Simulation summary

Experimentally, Sc2O3 (Ia-3) has an electronic permittivity of 4 (square of refractive index) and a refractive index of 1.96 (polycrystal, at 1060 nm). With PBEsol, we obtain for B-type scandium oxide [C2/m, #12] a softest optical mode frequency at q = 0 (negative if unstable) of 115.5 cm^-1, a ⟨ε∞⟩ of 5.067 and a directionally averaged long-wavelength refractive index of 2.251. With SevenNet-0 (machine-learned potential), we obtain for Ba7GaBi2O2 [I4/mmm] a softest optical mode frequency at q = 0 (negative if unstable) of 22.37 cm^-1. Calculations on MgTiCuZn [F-43m] (at 10 GPa) with PBEsol yield a softest optical mode frequency at q = 0 (negative if unstable) of 152.0 cm^-1. Calculations on LiSeSbS [Pm, #6] (in the LiSeAsS lattice) with HSE06 yield a softest optical mode frequency at q = 0 (negative if unstable) of 97.32 cm^-1. Calculations on MnRu5Al4 [P4/mmm, #123] with PET-OMat-S (machine-learned potential) yield a softest optical mode frequency at q = 0 (negative if unstable) of 82.57 cm^-1. With MACE-MPA-0 (machine-learned potential), we obtain for PdIn2 [I4/mcm] (-0.8% biaxial strain in the (100) plane) a softest optical mode frequency at q = 0 (negative if unstable) of 65.19 cm^-1. Calculations on Ir2Ga3 [P-3m1, #164] with BEEF-vdW yield a softest optical mode frequency at q = 0 (negative if unstable) of 85.69 cm^-1. Calculations on ordered Hf0.75Ti0.25O2 [C2/m, #12] with r2SCAN+D3(BJ) yield a softest optical mode frequency at q = 0 (negative if unstable) of 73.49 cm^-1, a ⟨ε∞⟩ of 4.959 and a directionally averaged long-wavelength refractive index of 2.227. With GFN1-xTB (tight binding), we obtain for ordered Sn0.5Ge0.5 [P-3m1, #164] a softest optical mode frequency at q = 0 (negative if unstable) of 15.97 cm^-1. Calculations on ordered In2Sb0.5P0.5Bi [I-4, #82] with r2SCAN yield a softest optical mode frequency at q = 0 (negative if unstable) of 32.83 cm^-1. With r2SCAN, we obtain for CsKSeF6 [P312, #149] a softest optical mode frequency at q = 0 (negative if unstable) of -48.26 cm^-1, a ⟨ε∞⟩ of 2.040, a directionally averaged long-wavelength refractive index of 1.428 and a refractive index difference ne − no of -0.021. Calculations on H2SO4 (sulfuric acid) [C2/c, #15] (under 3 GPa pressure) with HSE06+D3(BJ) yield a softest optical mode frequency at q = 0 (negative if unstable) of 56.68 cm^-1. Calculations on PbTe [P63/mmc] with GFN1-xTB (tight binding) yield a softest optical mode frequency at q = 0 (negative if unstable) of 58.16 cm^-1. Calculations on ordered LiCdP0.5Sb0.5 [R3m, #160] with SevenNet-l3i5 (machine-learned potential) yield a softest optical mode frequency at q = 0 (negative if unstable) of 39.60 cm^-1. With PBEsol, we obtain for BaMgSbH [P3m1, #156] a softest optical mode frequency at q = 0 (negative if unstable) of 89.00 cm^-1, a ⟨ε∞⟩ of 9.530 and a directionally averaged long-wavelength refractive index of 3.087. With rVV10, we obtain for HfMoS3Te [P3m1, #156] a softest optical mode frequency at q = 0 (negative if unstable) of 21.83 cm^-1. With PET-OMat-S (machine-learned potential), we obtain for Hf2CrN3 [Immm, #71] a softest optical mode frequency at q = 0 (negative if unstable) of -40.37 cm^-1. Calculations on PbGeSi3 [R3m, #160] with r2SCAN yield a softest optical mode frequency at q = 0 (negative if unstable) of 35.52 cm^-1. With HSE06, we obtain for ZrNbCr4 [F-43m] a softest optical mode frequency at q = 0 (negative if unstable) of 198.1 cm^-1. Calculations on MgY2GeO6 [R-3, #148] with HSE06 yield a softest optical mode frequency at q = 0 (negative if unstable) of 81.32 cm^-1. Calculations on AlB2-type zirconium diboride [P6/mmm, #191] with HISS yield a softest optical mode frequency at q = 0 (negative if unstable) of 483.5 cm^-1. With CHGNet 0.3.0 (machine-learned potential), we obtain for Ca2PtAu [Amm2] a softest optical mode frequency at q = 0 (negative if unstable) of 45.29 cm^-1. Measurements on Ga2O3 (C2/m) find a refractive index of 1.92 (at 589 nm). Measurements on Ga2O3 (β, C2/m) find an electronic permittivity of 3.6. With r2SCAN, we obtain for Rh2O3(II)-type gallium oxide a softest optical mode frequency at q = 0 (negative if unstable) of 139.1 cm^-1, a ⟨ε∞⟩ of 4.207 and a directionally averaged long-wavelength refractive index of 2.051. With HSE06, we obtain for La3RuZn2 [P4/mmm, #123] (-2.4% biaxial strain parallel to (001)) a softest optical mode frequency at q = 0 (negative if unstable) of 51.10 cm^-1.